Formula	Symmetry	System	Method	Remark	Result	observed
film of P4/nmm AgLaOS(001) on P2_13 ZrOS(100)	-	-	r2SCAN+rVV10	-	work of separation W_sep 2.02 J/m2; closest atomic contact across the interface 2.42 Å; interface dipole Δ 0.75 eV	-
Li2CdSiS4(100) surface	I-4	slab thickness = 14.0 Å	HISS	-	calculated band-gap energy 4.26 eV	bulk Li2CdSiS4 (Pmn21): band gap 3.76 eV
Ca2TiO(PO4)2	Cc	-	r2SCAN + SOC	-	valence-band spin splitting 0.00 meV; conduction-band spin splitting Δ_c 0.00 meV	-
CuAgHgSiS4	I-4	-	DFT (r2SCAN)	-	V/N 20.7 Å^3/atom	-
Sc2InS	R-3m	+3% axial strain in the [1-100] direction	DFT (PBEsol)	-	V/N 20.5 Å^3/atom	-
CsNiF3	Pm-3m	-	hybrid DFT (HSE06)	-	calculated band-gap energy 5.84 eV	-
Ba2Mg6Au3	P-62m	-	DFT (r2SCAN)	-	interband ε_2 at 0.5 eV 98; interband ε_2 at 0.75 eV 60; interband ε_2 at 1 eV 39; interband ε_2 at 1.25 eV 33; interband ε_2 at 1.5 eV 19; interband ε_2 at 2 eV 8.7	-
Y4Al3Si	Imm2	-	DFT (r2SCAN)	-	V/N 24.2 Å^3/atom	-
Nd3InS6	Pnnm	-	DFT (r2SCAN)	4f levels left out	energy above hull (E_hull) 0.0 meV/atom; crystallographic density D_x 5.32 g cm⁻³	-
La2Ir	Pnma	-	DFT (r2SCAN)	-	Bader volume averaged over La sites 31.7 Å³; Bader volume averaged over Ir sites 37.9 Å³	-
MgTiW(PO4)3	Cc	-	r2SCAN+U	-	phonon free energy at 50 K 91 meV/atom; phonon free energy at 100 K 90 meV/atom; phonon free energy at 200 K 82 meV/atom; phonon free energy at 298 K 69 meV/atom; phonon free energy at 600 K -5 meV/atom; phonon free energy at 1000 K -153 meV/atom	-
PdPt3Al8	Pm-3m	-	DFT (r2SCAN)	-	V/N 17.1 Å^3/atom	-
C7H7NS5	P2_1/c	-	r2SCAN+rVV10	-	C 2p electron count per atom (filled states) 2.7; carbon 2p band centre (filled states only, valence band top at zero) -5.71 eV; H 1s electron count per atom (filled states) 0.6; hydrogen 1s band centre (filled states only, valence band top at zero) -5.89 eV; N 2p electron count per atom (filled states) 3.5; nitrogen 2p band centre (filled states only, valence band top at zero) -3.83 eV	-
Ti3Fe8Pt	P3m1	-	DFT (r2SCAN)	-	Ti 3d electron count per atom (filled states) 2.9; barycentre of the filled part of the Ti 3d band referenced to the Fermi energy -2.08 eV; Fe 3d electron count per atom (filled states) 6.8; barycentre of the filled part of the Fe 3d band referenced to the Fermi energy -2.64 eV; Pt 5d electron count per atom (filled states) 9.0; barycentre of the filled part of the Pt 5d band referenced to the Fermi energy -3.86 eV	-
CaMg3O4	Pm-3m	-	DFT (r2SCAN)	-	V/N 10.7 Å^3/atom	-
Sr2Ni(SeO3)3	P-1	-	r2SCAN+U shifted to the HSE06 gap	-	direct absorption edge (α = 1 μm⁻¹) 4.99 eV; calculated E_onset − E_g 0.33 eV; direct absorption edge (α = 10 μm⁻¹) 5.79 eV; optical absorption coefficient for vertical transitions at a wavelength of 589 nm 0.00 per μm; ideal solar conversion efficiency of a 0.5 micron thick PV cell without phonon-assisted absorption 0.0 %	-